PaLi$_{2}$Cl$_{6}$ (P4$_{2}$/mnm) was studied in r²SCAN, where its net magnetic moment μ equals 0.11 μB per atom.
Within r2SCAN+rVV10, MnK$_{2}$GeTe$_{4}$ (I$\bar{4}$2m) is found to have a net magnetic moment μ of 0.00 μB per atom.
Within r²SCAN, Au$_{6}$CrMg (P4/mmm) is found to have a net magnetic moment μ of 0.56 μB per atom.
The (10-10) surface of GdAuSn (P63mc) (4.0 Å film) was studied in GGA-PBEsol, where its net magnetic moment μ equals 2.46 μB per atom.
Within GGA-PBEsol, YbCo2 (Fd-3m) (+1% biaxial strain in the (001) plane) is found to have a net magnetic moment μ of 0.89 μB per atom.
Within r²SCAN, TiYSi (F$\bar{4}$3m) is found to have a net magnetic moment μ of 0.00 μB per atom.
Tl2NpBr2Cl4 (C2/m) was studied in r2SCAN+U, where its net magnetic moment μ equals 0.33 μB per atom.
PtRhMnMg (F$\bar{4}$3m) was studied in r2SCAN+rVV10, where its net magnetic moment μ equals 1.14 μB per atom.
SnNi$_{2}$Dy$_{6}$ (Immm) was studied in r²SCAN (remark: 4f moments left out), where its net magnetic moment μ equals 0.00 μB per atom.
Within r2SCAN+U, MnTeO$_{4}$ (P2/c) is found to have a net magnetic moment μ of 0.00 μB per atom.
Within r²SCAN, RuCeSi$_{2}$ (P2$_{1}$/m) is found to have a net magnetic moment μ of 0.00 μB per atom. Experiment gives it a saturation moment per atom of 0.0525 μB (monoclinic NdRuSi2-type, SQUID magnetometry).
Within r²SCAN, NpGe3 (Pm-3m) is found to have a net magnetic moment μ of 0.00 μB per atom.
FePt8Al2 (C2/m) was studied in r²SCAN, where its net magnetic moment μ equals 0.37 μB per atom.
Sc$_{4}$B (I4/mmm) was studied in r²SCAN, where its net magnetic moment μ equals 0.19 μB per atom.
Ni3(PO4)2 (P-1) was studied in r2SCAN+U, where its net magnetic moment μ equals 0.00 μB per atom.
Within HISS, Ga$_{2}$AuFe (Pmma) (remark: doubtful: the run may have ended in a false, metastable or unconverged electronic or spin state) is found to have a net magnetic moment μ of 0.51 μB per atom.